Computed values

## Ta5Ge3C in P63/mcm
r²SCAN results
mean Bader charge (Ta): 1.12 e
mean Bader charge (Ge): -1.24 e
mean Bader charge (C): -1.86 e

## TiFeTe in F-43m
r²SCAN+SOC results
remark: The undoped crystal's own electrons and holes change the coefficient by 10 μV/K or more up to 10¹⁸ per cm³ at 900 K, and the second set's often at heavier doping and lower temperature too. Those values hang on the gap, and on giving electrons and holes the same relaxation time. r2SCAN usually makes a gap too narrow
undoped conductivity over relaxation time (900 K): 0.0089 ×10¹⁸ per Ω m s

## Ca3In4O9 in R32
PBEsol results
mean electron mass: 0.31 m_e

## La4N2Te2Se in C2/m
r²SCAN+rVV10 results
shear modulus: 27.5 GPa
Young's modulus: 70.4 GPa
Poisson ratio: 0.28
density: 6.21 g/cm³
hydrostatic bulk modulus: 52.5 GPa
universal anisotropy index: 0.71

## RuNiLaSrO6 in Pc, 300 K
r²SCAN+U results
lattice thermal conductivity (a): 4.1 W/(m K)
lattice thermal conductivity (b): 3.6 W/(m K)
lattice thermal conductivity (c): 4.1 W/(m K)

## AgC6F5 in Cmcm
PET-MAD-S 1.6+D3(BJ) (machine-learned potential) results
volume: 12.8 Å³/atom
measured: volume = 13.15 Å³/atom (173 K, diffraction)

## Pt3LaGe in P4mm
r²SCAN results
energy of formation: -1.02 eV/atom

## Al3Ag4MgCa2 in P-4m2
r²SCAN results
width of hyperbolic range: 0.00 eV
mean interband ε2 from 800 to 2500 nm: 30

## ferroelectric orthorhombic zirconium oxide, hydrogen substitutional on oxygen (H_O), crystallographic site 4a located at 0.13, 0.43, 0.36
r²SCAN with HSE06 band edges results
remark: further charges may be stable
emission width at 300 K (hole capture at charge 0): 0.58 eV

## AlSi2O6 in C222, neutral aluminum on the silicon site (Al_Si), 36 atoms/cell
BLYP results
density of states within about 0.4 eV of the Fermi level: 0.644 states/eV per atom

## Mg2Pt3O8 in C2/m, holes
r²SCAN+SOC results
Seebeck coefficient at 600 K (doping 1e+18 per cm³): 740 μV/K
Seebeck coefficient at 600 K (doping 1e+19 per cm³): 542 μV/K
Seebeck coefficient at 600 K (doping 1e+20 per cm³): 345 μV/K
Seebeck coefficient at 600 K (doping 1e+21 per cm³): 158 μV/K

## ZnCu3 in Imm2
r²SCAN results
absorption of a small sphere in water (400 to 700 nm): 22 μm²/μm³
absorption of a small sphere in water (700 to 1350 nm): 2.1 μm²/μm³

## geikielite (magnesium titanium trioxide), holes
r²SCAN+SOC results
Seebeck coefficient at 900 K (doping 1e+18 per cm³): 905 μV/K
Seebeck coefficient at 900 K (doping 1e+19 per cm³): 706 μV/K
Seebeck coefficient at 900 K (doping 1e+20 per cm³): 508 μV/K
Seebeck coefficient at 900 K (doping 1e+21 per cm³): 309 μV/K

## (001)-oriented Fe2MnNi3O8 surface in Imma
r²SCAN+U results
remark: may be polar
surface energy: 1.58 J/m2

## chalcopyrite lithium aluminum ditelluride, tellurium vacancy (V_Te)
r²SCAN+rVV10 with HSE06 band edges results
zero phonon line (electron capture at charge +2): 1.95 eV
relaxation energy (electron capture at charge +2): 0.68 eV
mean phonon energy (electron capture at charge +2): 12 meV
lower bound on the Huang Rhys factor (electron capture at charge +2): 59.2
classical barrier to nonradiative capture (electron capture at charge +2): 0.59 eV
emission peak if radiative (electron capture at charge +2): 1.27 eV

## Cu5Sb in Cmmm
r²SCAN results
states at Fermi level with spin-orbit coupling: 0.29 per eV per atom

## Al2ZnPt2NiZr3 in Amm2
r²SCAN results
energy of formation: -0.91 eV/atom

## CoTiGe in P31m, silver substitutional on titanium (Ag_Ti), 1 of 9 replaced
PBEsol results
density of states within about 0.4 eV of the Fermi level: 0.795 states/eV per atom
net spin moment of the cell: 0.000 μB
largest spin moment on one atom: 0.000 μB

## gallium monoselenide (GaSe) in C2/m
HSE06 results
calculated least direct gap: 2.16 eV
calculated band gap with spin-orbit coupling: 2.14 eV
measured: GaSe (ε): band gap = 2.0 eV (298 K, direct); GaSe (ε, P-6m2): smallest direct gap = 2.13 eV (single crystal, 4.2 K, magneto-optical absorption)

## ErPtGe2 in Immm
r²SCAN results
absorption of a small sphere in water (400 to 700 nm): 12 μm²/μm³
absorption of a small sphere in water (700 to 1350 nm): 6.0 μm²/μm³

## BiAu6Ag5 in Immm
r²SCAN results
states at the Fermi level per eV per atom of its element (Ag 4d): 0.047
states at the Fermi level per eV per atom of its element (Au 5d): 0.078
states at the Fermi level per eV per atom of its element (Bi 6s): 0.026
states at the Fermi level per eV per atom of its element (Bi 6p): 0.67

## Ca14Zn4Al12O35 in F23
r²SCAN results
gap slope with pressure: -7.6 meV/GPa
calculated gap slope with log volume: 0.91 eV
calculated least direct gap slope with log volume: 0.84 eV
hydrostatic bulk modulus: 120 GPa

## ZnPd2Sc in I4/mmm
r²SCAN results
unscreened plasma energy of free electrons: 4.93 eV
least unscreened plasma energy over polarisations: 3.59 eV
lowest plasmon: 12.17 eV
plasmonic quality −ε1/ε2 at 633 nm: 0.10
sunlight absorbed by an opaque piece: 42 %
daylight through a 10 nm film: 30 %

## Tl2GeTe5 in P4/mbm
r²SCAN+rVV10 results
mean Bader charge (Tl): 0.47 e
mean Bader charge (Ge): 0.41 e
mean Bader charge (Te): -0.27 e

## RuCrV4 in Cmmm
r²SCAN results
resistivity times mean free path along worst axis: 12.0 ×10⁻¹⁶ Ω m²

## As30Ge30Se12Te28 glass
r²SCAN+rVV10 results
remark: a learned potential made the glass
density: 5.06 g/cm³

## ZnIr2Mn in Fm-3m
r²SCAN results
volume: 13.6 Å³/atom

## Si0.3Te0.5Se0.2 glass
r²SCAN+rVV10 results
remark: a learned potential made the glass; this method failed its lab check; its conductivities tend to be low
Allen-Feldman thermal conductivity (100 K): 0.107 W/(m K)
Allen-Feldman thermal conductivity (150 K): 0.113 W/(m K)
Allen-Feldman thermal conductivity (200 K): 0.117 W/(m K)
Allen-Feldman thermal conductivity (250 K): 0.119 W/(m K)
Allen-Feldman thermal conductivity (400 K): 0.121 W/(m K)
Allen-Feldman thermal conductivity (500 K): 0.122 W/(m K)

## Ga3Ru4Zr in P4/mmm
HSE06 results
lowest optical phonon at the zone centre (negative if imaginary): 124.4 cm⁻¹

## indium orthophosphate (InPO4) in I-4
HSE06 results
calculated least direct gap: 5.69 eV
calculated band gap with spin-orbit coupling: 5.30 eV
measured: InPO4 (orthorhombic, Cmcm): band gap = 4.5 eV

## Pt3P2S8 in P-3m1
HSE06 results
calculated layer band gap: 3.12 eV

## InAsS4 in I-4, As on In's site, in the growth that favours it most
r²SCAN+rVV10 with HSE06 band edges results
formation energy with Fermi level at valence band top (charge +2): -0.89 eV
formation energy with Fermi level at valence band top (charge +1): -0.10 eV
formation energy with Fermi level at valence band top (charge 0): 0.75 eV
formation energy with Fermi level at valence band top (charge -1): 3.14 eV
formation energy with Fermi level at valence band top (charge -2): 5.65 eV